| Element | First ionization potential (eV) |
|---|---|
| manganese (Mn) | 7.43 |
| iron (Fe) | 7.90 |
| cobalt (Co) | 7.88 |
| nickel (Ni) | 7.64 |